DFT results

Compound & Symmetry & System & Method & Remark & Result & expt. \\
\hline
Rh5Ga2Sb & Pbam & - & r2SCAN meta-GGA & - & ωp 2.26 eV; rms Fermi velocity ⟨v_F²⟩^(1/2) 1.98 ×10⁵ m/s; product of resistivity and mean free path 20.9 ×10⁻¹⁶ Ω m²; ωp,min 2.03 eV; highest plasma frequency ωp in any direction 2.57 eV; resistivity × MFP along the best axis 17.3 ×10⁻¹⁶ Ω m² & - \\
BiGeTe3 & P-31m & temperature: 300, mass of: Ge, mass: 184.0 & Boltzmann equation in r2SCAN+D4, with Ge's mass set to 184 & - & relative coherence contribution to the lattice thermal conductivity at 300 K (BTE, r2SCAN, one element's mass changed) 3.57 %; Γ_4ph/Γ_total of heat-carrying phonons at 300 K (r2SCAN, BTE, mass of one element changed) 9.1 %; κ-weighted median phonon MFP at 300 K with mass substitution on one element (Boltzmann transport, r2SCAN meta-GGA) 49.6 nm; κL along a at 300 K (BTE, r2SCAN, one element's mass modified) 2.63 W/(m K); phonon thermal conductivity along the b axis at T = 300 K from r²SCAN Boltzmann transport calculations with the mass of one atomic species modified 2.63 W/(m K); c-axis lattice thermal conductivity at 300 K from the Boltzmann transport equation in r2SCAN with the atomic mass of one element altered 0.69 W/(m K) & - \\
ScInN2 & P3m1 & -2.4% uniaxial strain along [0001] & r2SCAN meta-GGA & - & strain averaged over the two transverse directions 0.786 % & - \\
ordered LaSn0.25Ge0.75 & Cm & -2% (010) biaxial strain & DFT (PBEsol) & - & average DOS within approximately ±0.2 eV of the Fermi level 0.931 states/eV per atom; strain-induced change in total energy 9.962 meV atom⁻¹; ⟨σ∥⟩ (tension positive) -2.832 GPa & - \\
Ni3Al2Si2 & R-3m & (0001) facet, spin polarisation off & r2SCAN meta-GGA & - & work function Φ 5.21 eV & - \\
wurtzite zinc monoxide & P63mc & -2.4% (10-10) biaxial strain & HSE06 hybrid DFT & - & lowest zone-centre optic mode frequency (negative when imaginary) 95.20 cm-1 & - \\
ordered Mg0.25Cd0.75Se & P-43m & - & r2SCAN and r2SCAN+rVV10 & signs depend on the cell's orientation & electronic contribution to the electro-optic coefficient r41 -2.37 pm/V & - \\
NaTlUS3 & P21/m & - & r2SCAN+rVV10 & - & n(Tl 6s) per atom summed over filled states 1.9; barycentre of the filled part of the Tl 6s band referenced to the Fermi energy -4.91 eV; n(Tl 6p) per atom summed over filled states 1.0; n(U 6d) per atom summed over filled states 2.4; n(U 5f) per atom summed over filled states 2.9; barycentre of the filled part of the U 5f band referenced to the Fermi energy -1.23 eV & - \\
WMo2Se2S4 & P3m1 & - & r2SCAN and r2SCAN+rVV10 & signs depend on the cell's orientation & r22 Pockels coefficient 0.28 pm/V; r33 Pockels coefficient -0.15 pm/V; r51 Pockels coefficient -0.13 pm/V; r13 Pockels coefficient -0.05 pm/V & - \\
RaCuAmS3 & Cmcm & - & r2SCAN meta-GGA & - & calculated width of the forbidden gap in the insulating spin sub-band 2.07 eV & - \\
CuAlSnF7 & P1 & - & r2SCAN+rVV10 & - & calculated E_gap 1.28 eV & - \\
Ba5Bi2O9Cl2 & P63/mmc & - & r2SCAN meta-GGA & - & ΔEf -2.28 eV atom⁻¹ & - \\
Au8Zn2Al & C2/m & - & r2SCAN meta-GGA & - & Fermi-level DOS including spin-orbit effects 0.27 per eV per atom & - \\
PtZn3 & P63/mmc & (10-13) facet & r2SCAN meta-GGA & - & surface energy 1.10 J/m2 & - \\
Mg2Ga3AlO8 & R3m & -2.25% (0001) biaxial strain & DFT (PBEsol) & - & lowest zone-centre optic mode frequency (negative when imaginary) 117.7 cm-1; mean phonon thermal conductivity κph at a temperature of 300 K 20.74 W/(m K); lattice contribution to the thermal conductivity normal to the c axis at 300 K 20.90 W/(m K); lattice thermal conductivity parallel to c (300 K) 20.42 W/(m K); average lattice thermal conductivity of the isotopically pure crystal at 300 K 20.95 W/(m K) & - \\
C26H10N4 & P-1 & - & r2SCAN+D3(BJ) & doubtful: two programs disagree under rVV10 & volume per atom 10.8 Å³ per atom & volume = 12.45 Å³/atom (100 K, diffraction) \\